DFT results

Within r2SCAN, X1-Er2SiO5 (at 300 K) is found to have a lattice thermal conductivity of 2.8 W/(m K), an isotopically pure lattice thermal conductivity of 2.8 W/(m K), a lattice thermal conductivity in 100 nm grains of 2.2 W/(m K), a lattice thermal diffusivity of 1.1 mm²/s, an isochoric heat capacity of 2.47 MJ/(m³ K) and a heat capacity weighted anharmonic linewidth percent of frequency of 2.4. Experiment gives Er2SiO5 (C2/c) a thermal conductivity of 2.7 W/(m K) (polycrystal, 295 K, approximate measured value quoted from Tian 2016).